DFT results

1. BaMg2O3 (Immm), at 8 GPa: r2SCAN average volume per atom 12.4 Å³ per atom
2. tetragonal N1 Sc3 Si1 (P4/mbm): MACE-MPA-0 (machine-learned potential) average volume per atom 16.1 Å³ per atom
3. tetragonal Al1 F1 O4 Sr3 (I4/mcm), electron carriers: HSE06 + spin-orbit coupling peak τ-scaled power factor σS²/τ at 300 K 2.6 ×10¹⁰ W/(m K² s), peak τ-scaled power factor σS²/τ at 600 K 7.2 ×10¹⁰ W/(m K² s), peak τ-scaled power factor σS²/τ at 900 K 13 ×10¹⁰ W/(m K² s)
4. tetragonal Ce1 Cl2 Se2 Tl2 (I4/mmm): r²SCAN+rVV10 shifted to the HSE06 gap refractive index perpendicular to the c axis at 589 nm 2.61, refractive index along the c axis at 589 nm 2.71
5. hexagonal K1 Sb1 Zn1 (P63/mmc), at 300 K: r²SCAN+rVV10 intragrain lattice thermal conductivity along a for a grain size of 100 nm 2.9 W/(m·K), intragranular κ_lat along the b axis (grain size 100 nm) 2.9 W/(m·K), intragrain lattice thermal conductivity along c for a grain size of 100 nm 0.67 W/(m·K)
6. hexagonal La1 Ni1 Zn4 (P-6m2): r2SCAN average volume per atom 16.9 Å³ per atom
7. CuNiGeS4 (Imma): r²SCAN + spin-orbit coupling copper orbital moment m_orb for S ∥ a 0.004 μ_B, nickel orbital moment m_orb for S ∥ a 0.042 μ_B
8. monoclinic Bi1 Nb2 O7 (P2): r²SCAN+rVV10 average volume per atom 13.5 Å³ per atom
9. monoclinic Ba1 S6 Ta2 (C2/m): r²SCAN + spin-orbit coupling spin-orbit-induced spin splitting in the valence band 0.00 meV, linear spin-splitting coefficient for holes 0.00 eV Å, spin-orbit-induced spin splitting in the conduction band 0.00 meV, SOC-induced spin-splitting parameter α (conduction band) 0.00 eV Å
10. orthorhombic Au1 Pd1 V1 (Imm2), double counting: fixed, bands: pbesol, kelvin: 600: PBEsol+DMFT at 600 K with a fixed double counting, paramagnetic gap in the paramagnetic DMFT spectral function 0.0 eV, DMFT mass renormalization 1.55, DMFT-calculated electronic heat capacity coefficient per f.u. 7.7 mJ/(mol K²), maximum persistent local magnetic moment along one axis in the paramagnetic state (DMFT) 0.64 μ_B, maximum DMFT instantaneous local moment √⟨m_z²⟩ 2.11 μ_B
11. trigonal Al1 Ga1 In1 N3 (P3m1): PET-OMat-S (machine-learned potential) polycrystalline shear modulus in the Voigt-Reuss-Hill approximation 86.54 GPa, Young's modulus (Voigt–Reuss–Hill average) 218.3 GPa, elastic modulus C11 283.1 GPa, elastic modulus C12 87.67 GPa, elastic modulus C13 72.77 GPa, elastic modulus C33 341.6 GPa
12. Fd-3m NdPt2(111) on P-3m1 CaZn2As2(0001): r²SCAN+rVV10 (remark: this method failed a lab check: work of separation) ideal work of separation (W_sep) 2.05 J m-2
13. LaPd4As3 (P4/mmm): r2SCAN bulk modulus B 120 GPa
14. monoclinic As4 Hf2 Rh4 Ti1 (Pm): r2SCAN ρ × λ (worst axis) 47.6 ×10⁻¹⁶ Ω m²
15. monoclinic Pt2 Sc1 (C2/m): r2SCAN reflectance dip wavelength 400 nm, dip reflectance 47 %
16. SrFe2Cl8 (C2/c): r²SCAN+U+rVV10 average Bader volume per Sr atom 19.1 Å³, average Bader volume per Fe atom 11.1 Å³, average Bader volume per Cl atom 32.9 Å³
17. tetragonal Co1 Ge1 La1 (P4/nmm), spins alternating (001) planes: PBEsol average volume per atom 19.8 Å³ per atom; vs observed: Co1 Ge1 La1 (P4/nmm): volume 20.60 Å³/atom (diffraction)
18. Ga2TeS2 (Cc), Te vacancy, in the growth that favours it most: r²SCAN+rVV10 with HSE06 band edges (remark: further charges may be stable) formation energy in the +2 charge state with the Fermi level at the valence band maximum 0.48 eV, formation energy in the +1 charge state with the Fermi level at the valence band maximum 1.99 eV, formation energy in the 0 charge state with the Fermi level at the valence band maximum 1.99 eV, formation energy in the -1 charge state with the Fermi level at the valence band maximum 3.70 eV, formation energy in the -2 charge state with the Fermi level at the valence band maximum 5.25 eV, formation energy in the -3 charge state with the Fermi level at the valence band maximum 8.12 eV
19. NaB(OH)4 (P212121): r2SCAN frequency of the highest polar LO mode 3752 1/cm
20. largely disordered Sr on amorphous HfO2 with 2 O/nm² between them: r2SCAN (remark: a learned potential made the glass; this method failed its lab check) effective work function 3.228 eV
21. rhombohedral Ga2 Li6 Mg1 (R-3m): r2SCAN average volume per atom 16.4 Å³ per atom
22. MnVF4 (P21/c): r²SCAN+U electron effective mass along a direction 3° from [101] 0.55 m0, effective mass of electrons in the plane perpendicular to that direction 0.59 m0
23. hexagonal CuF3 (copper trifluoride) (P6322), -3% biaxial strain in the (10-10) plane: PET-MAD-S 1.6 (machine-learned potential) min. optical phonon freq. at Γ (imag. as negative) 172.2 1/cm
24. monoclinic Co1 Mg1 O6 Y2 (P21/c): r²SCAN+U Vzz(Y) -6.89 ×10²¹ V/m², asymmetry parameter of the electric field gradient at Y 0.16, Vzz(Mg) -0.41 ×10²¹ V/m², asymmetry parameter of the electric field gradient at Mg 0.80, Mg NQCC (absolute value) 1.96 MHz, highest ν_NQR(Mg) 0.537 MHz